DFT results

compound	space group	system	method	remark	result	experimental value
LaBiO2I2	P4mm	isolated sheet, 3 layers	PBE+D3(BJ)	-	cleavage energy E_cl 0.3 J/m²	-
D022 TaAl3	-	-3.6% biaxial strain in the (110) plane	EAM (force field)	without LO-TO splitting	highest-frequency Γ mode without LO–TO splitting 330 cm⁻¹	-
KBF4	I-42m	-	PBEsol	-	E_f -3.0 eV per atom	KBF4 (Pnma): formation enthalpy = -1884 kJ/mol (298 K, solution calorimetry in hydrofluoric acid)
Sc4Fe2AlSi3	Cm	-	r²SCAN	-	volumetric mass density 3.94 g/cm³; E_compound − E_competing phases 48 meV per atom; E_coh per atom 4.91 eV per atom; density of states at the Fermi level 0.44 per eV per atom	-